DFT results

| Compound | Space group | observed | Theory | Cell volume per atom [Å^3/atom] |
|---|---|---|---|---|
| tetragonal potassium hexafluoroantimonate (KSbF6) | P4_2/mcm, No. 132 | - | DFT (r2SCAN) | 16.6 |
| orthorhombic silica (SiO2) | P2_12_12_1, No. 19 | volume = 15.57 Å³/atom (diffraction) | DFT-PBEsol | 14.9 |
| orthorhombic CaPdIn2 | Cmcm, No. 63 | - | DFT (r2SCAN) | 22.7 |
| Ti2Mo2C3 | C2/m | - | DFT-PBEsol | 11.1 |
| orthorhombic LaIrAl4 | Pmma, No. 51 | - | DFT (r2SCAN) | 19.2 |
| monoclinic Ca2Cl3F | C2/m, No. 12 | - | r²SCAN+rVV10 | 22.9 |
| BaCuBiP | P4/nmm | - | r²SCAN+rVV10 | 26.2 |
| rhombohedral CsTiS2 | R3m, No. 160 | - | r²SCAN+rVV10 | 23.3 |